Task: estimate the r2SCAN result for TaPtSi (space group Pnma).
Answer: bulk modulus 240 GPa

Q: What does PBEsol give for a neutral V interstitial in Ag3Mn3VSe8 (space group R-3m) (30-atom cell)?
A: The density of states within about 0.4 eV of the Fermi level is 0.543 states/eV per atom, the spin polarisation near the Fermi level is 40.98 %, the net spin moment of the cell is 30.75 μB and the largest spin moment on one atom is 3.732 μB.

Task: estimate the HSE06 result for CaAgIn (space group I4/mmm) (remark: doubtful: it includes the strain energy of another functional's geometry).
Answer: formation energy -0.4 eV per atom

Q: What does r2SCAN give for Ba₃Pd₇Ga₂ (space group R3̄m)?
A: The resistivity times mean free path along worst axis is 37.0 ×10⁻¹⁶ Ω m².

Task: estimate the r²SCAN+rVV10 result for C24H12Cl4N4O2S8 (space group P-1).
Answer: electrons per atom (filled shells, N 2p) 3.5, band centre from the Fermi level (filled shells, N 2p) -5.90 eV, electrons per atom (filled shells, S 3p) 3.7, band centre from the Fermi level (filled shells, S 3p) -5.31 eV, electrons per atom (filled shells, Cl 3p) 5.0 and band centre from the Fermi level (filled shells, Cl 3p) -4.99 eV

Q: What does r2SCAN give for Ta₅Nb₆Sb (space group Immm)?
A: The resistivity times mean free path along worst axis is 13.7 ×10⁻¹⁶ Ω m².

Task: estimate the r²SCAN+U result for ZnCoP₂O₇ (space group C2).
Answer: Neel temperature 5.2 K, mean field temperature 7.6 K, Curie Weiss temperature -7.1 K, magnon bandwidth 1.3 meV, fastest magnon speed 0.92 km/s and slowest magnon speed 0.22 km/s

Task: estimate the r2SCAN result for Nb₅Cu (space group Cmmm).
Answer: interband ε2 (3 eV) 18 and interband ε2 (5 eV) 14

Q: What does r2SCAN give for Sr₄InP (space group P4/mmm)?
A: The interband ε2 (0.5 eV) is 4.5, the interband ε2 (0.75 eV) is 7.4, the interband ε2 (1 eV) is 7.9, the interband ε2 (1.25 eV) is 8.0, the interband ε2 (1.5 eV) is 8.7 and the interband ε2 (2 eV) is 5.8.

Q: What does r²SCAN+U+rVV10 give for rubidium manganese tribromide (space group P6₃cm)?
A: The volume is 31 Å³ per atom.
Experimentally, RbMnBr3 (P63/mmc) has a volume of 31.55 Å³/atom (diffraction).

Task: estimate the HSE06+D3(BJ) result for cinnabar-type mercuric selenide (shear strain of +2.4% between the [112̄0] and [11̄00] directions).
Answer: mean electron effective mass 0.47 electron masses
In experiments on unstrained HgSe (sphalerite, F-43m), the electron mass is 0.029 m_e.

Task: estimate the HSE06 result for ZrV₃O₉ (space group Cc).
Answer: electronic permittivity 3.93, refractive index 1.98, birefringence 0.059, reflectance below the gap 0.108 and electronic polarisability 26.1 Å³ per formula unit

Task: estimate the BLYP result for Au₈AgSi₂ (space group C2/m).
Answer: density of states within about 0.4 eV of the Fermi level 0.289 states/eV per atom

Q: What does r²SCAN+rVV10 give for a-B₀.₆₂Ca₀.₂₁Si₀.₁₇OxNy (N/(N+O) = 0.32) (remark: a learned potential made the glass)?
A: The mean Born charge (B) is 2.08 e, the mean Born charge (Ca) is 2.41 e, the mean Born charge (N) is -2.00 e, the mean Born charge (O) is -1.75 e and the mean Born charge (Si) is 3.18 e.

Q: What does r²SCAN+U give for Ca3Al2Cr3O12 (space group Ia-3d)?
A: The shear modulus is 80 GPa and the Young's modulus is 203 GPa.

Q: What does PBEsol give for Ti₄CrMoPt₂ (space group P4/mmm)?
A: The formation energy is -0.6 eV per atom.

Q: What does HSE06 give for Y₃GeC (space group Pm3̄m) (using the Y₃SnC cell parameters)?
A: The density of states within about 0.2 eV of the Fermi level is 0.370 states/eV per atom.

Q: What does HSE06 give for N on O's site in HfZr3O8 (space group P1) (site 1a at 0.34 0.36 0.4) (remark: further charges may be stable)?
A: The emission width at 300 K (electron capture at charge 0) is 0.68 eV.

Task: estimate the r²SCAN+U result for LuWO4 (space group P2/c).
Answer: rms displacement along one axis at 298 K (Lu) 0.063 Å, rms displacement along one axis at 298 K (W) 0.055 Å and rms displacement along one axis at 298 K (O) 0.076 Å

Task: estimate the r2SCAN result for AgAu₄In (space group C2/m).
Answer: reflectance (450 nm) 58 %, reflectance (550 nm) 72 %, reflectance (633 nm) 80 % and reflectance (650 nm) 81 %

Task: estimate the r2SCAN result for a (110)-oriented filled skutterudite SrFe₄Sb₁₂ surface.
Answer: surface energy 0.8 J/m²

Q: What does r2SCAN give for Zr₅AgIn₃ (space group P6₃/mcm)?
A: The plasma frequency is 2.82 eV, the rms Fermi velocity is 2.65 ×10⁵ m/s, the resistivity times mean free path is 18.4 ×10⁻¹⁶ Ω m², the lowest plasma frequency is 2.09 eV, the highest plasma frequency is 3.88 eV and the resistivity times mean free path along best axis is 9.99 ×10⁻¹⁶ Ω m².

Task: estimate the r2SCAN result for Na₆ZnO₄ (space group P6₃mc).
Answer: energy above hull 0.0 meV/atom, cohesive energy 3.22 eV/atom and density 3.11 g/cm³

Q: What does r²SCAN with spin–orbit coupling give for NiPt3 (space group Pmmn)?
A: The magnetic anisotropy constant is 4.29 MJ/m³, the magnetic anisotropy energy is 1.5 meV per magnetic atom, the magnetic anisotropy field is 29 T, the magnetic hardness parameter is 6.23, the bound on the energy product is 28 kJ/m³ and the spin magnetisation is 0.37 T.

Task: estimate the r2SCAN result for HfF4 (space group C2/c).
Answer: density 7.02 g/cm³, energy above competing phases 6 meV/atom and cohesive energy 6.05 eV/atom
Experimentally, HfF4 (C2/c) has a density of 7.1 g/cm³ (monoclinic, 298 K) and a cohesive energy of 5.97 eV per atom (heats of formation).

Q: What does r2SCAN give for a (103)-oriented Hf₂Pd surface (space group I4/mmm) (Hf₂Pd termination above Hf₂Pd)?
A: The work function is 4.0 eV.

Q: What does HSE06 with spin–orbit coupling give for conduction electrons in Be₄TeO₇ (space group F4̄3m)?
A: The Seebeck coefficient at 600 K (doping 1e+18 per cm³) is -443 μV/K, the Seebeck coefficient at 600 K (doping 1e+19 per cm³) is -250 μV/K and the Seebeck coefficient at 600 K (doping 1e+20 per cm³) is -91 μV/K.

Task: estimate the r2SCAN result for Ti₂RhPt₉ (space group P4/mmm).
Answer: sizes of spin moments (with spin-orbit coupling, Rh) 0.49 μB

Q: What does r2SCAN give for W₃Mn₃B₄ (space group Amm2)?
A: The net magnetic moment is 0.0 μB per atom.

Task: estimate the r2SCAN result for Co2ZrIn (space group Fm-3m).
Answer: colour CIELAB (L*) 74, colour CIELAB (a*) -1, colour CIELAB (b*) -4 and colour CIELAB (C*) 4

Task: estimate the CAM-B3LYP result for Cu₄Hg₂SiGeS₈ (space group Pm) (-1% uniaxial strain parallel to [100]).
Answer: calculated smallest direct gap 4.288 eV

Task: estimate the r2SCAN result for alpha-LaS2 (space group P21/c).
Answer: gap slope with pressure -50.7 meV/GPa, calculated gap slope with log volume 3.67 eV, calculated least direct gap slope with log volume 3.63 eV and hydrostatic bulk modulus 72.5 GPa